formula & space group & case & functional & remark & result & expt. \\
\hline
Ba$_{3}$GeO$_{5}$ & P4/ncc & - & r²SCAN & - & m*$_{DOS}$ (electrons) 0.44 mₑ; effective density of states for electrons at T = 300 K 7.4e+18 cm⁻³; gap to the next-higher conduction band 0.15 eV; hole effective mass 1.5 mₑ; hole DOS effective mass 9.2 mₑ; valence band effective density of states N$_{v}$ at 300 K 7e+20 cm⁻³ & - \\
BaTiSeS$_{2}$ & C222$_{1}$ & - & r²SCAN & has imaginary modes; without LO-TO splitting & highest-frequency Γ mode without LO–TO splitting 441 cm⁻¹ & - \\
sodium manganese dioxide & P2/c & +1.5% strain applied along the [001] axis & GGA-PBEsol & - & maximum spin magnetic moment on a single atom 3.437 Bohr magnetons; total energy per atom referenced to zero strain 0.640 meV/atom; uniaxial normal stress (compression negative) 1.499 GPa & unstrained NaMnO2 (C2/m): ordered moment = 2.92 μB (for Mn, neutron powder diffraction) \\
La2Rh2Sb & P4/mbm & - & r²SCAN & - & bare Drude plasma energy 3.58 eV; unscreened plasma energy (minimum over polarisation directions) 2.94 eV; lowest-energy plasmon 11.12 eV; solar-weighted absorptance of an optically thick sample 45 %; visible light transmission (VLT) through a 10 nm film 24 %; width of the hyperbolic region 0.00 eV & - \\
CuZr$_{4}$Se$_{4}$S$_{4}$ & F-43m & - & r²SCAN & - & shortest Cu–S bond length 2.33 Å; shortest Zr–S bond length 2.61 Å; shortest Zr–Se bond length 2.67 Å & - \\
Ga$_{2}$AlSn & R-3m & - & r²SCAN & - & width of the hyperbolic region 0.00 eV; mean interband ε″ (800–2500 nm) 77 & - \\
kesterite Ag$_{2}$ZnGeSe$_{4}$ & - & - & r²SCAN + SOC & The undoped crystal's own electrons and holes change the coefficient by 10 μV/K or more up to 10¹⁹ per cm³ at 900 K, and the second set's often at heavier doping and lower temperature too. Those values, of which some even have their sign reversed, hang on the gap, and on giving electrons and holes the same relaxation time. r2SCAN usually makes a gap too narrow. HSE06 gives these bands a gap of 1.23 eV & undoped Seebeck coefficient α at 600 K (scattering rate ∝ DOS) -528 μV/K; undoped Seebeck coefficient α at 900 K (scattering rate ∝ DOS) -334 μV/K & - \\
Y$_{2}$RuSnSi & C2/m & 99Ru Mössbauer effect & r²SCAN & - & Ru isomer shift relative to Ru metal -0.35 mm/s; e²qQ for Ru 0.29 mm/s; main component V$_{zz}$ of the EFG tensor at Ru 3.81 ×10²¹ V/m²; EFG asymmetry parameter η at the Ru site 0.49 & - \\
Ba$_{2}$ZnMoN$_{4}$ & Pmmn & - & r²SCAN & - & average electron effective mass 0.76 mₑ & - \\
Y$_{3}$ScO$_{6}$ & R-3 & - & HSE & - & calculated direct band gap 6.26 eV & - \\
L12 PdAu$_{3}$ & Pm-3m & - & r²SCAN & - & electronic DOS at the Fermi energy 0.32 per eV per atom & - \\
cubic YH$_{2}$(111)/tetragonal Ta$_{5}$Si$_{3}$(110) & - & - & r²SCAN+rVV10 & - & work of interfacial separation 2.30 J/m^2; d$_{min}$ (film–substrate) 1.90 Å; V$_{CPD}$ -1.24 eV & - \\
pyrochlore lanthanum hafnate & - & point defect Hf$_\text{La}$ & HSE & - & (+1/0) CTL above the VBM 5.00 eV; (+1/0) CTL below the CBM 0.98 eV; (0/−2) CTL above the VBM 5.12 eV; (0/−2) CTL below the CBM 0.86 eV; (−2/−3) CTL above the VBM 5.62 eV; (−2/−3) CTL below the CBM 0.36 eV & - \\
rock-salt lutetium monoselenide & - & - & r²SCAN & - & bulk modulus B$_{0}$ 93 GPa & - \\
Ga$_{2}$AlBP$_{4}$ & P3m1 & +3% (10-10) biaxial strain & HSE & - & calculated smallest direct gap 1.233 eV; total energy per atom referenced to zero strain 22.07 meV/atom; mean in-plane normal stress in the tension-positive convention 6.204 GPa & - \\
Ba$_{3}$ZrF$_{10}$(221) & Cmcm & - & r²SCAN & - & E$_{vac}$ − E$_{VBM}$ 8.23 eV & - \\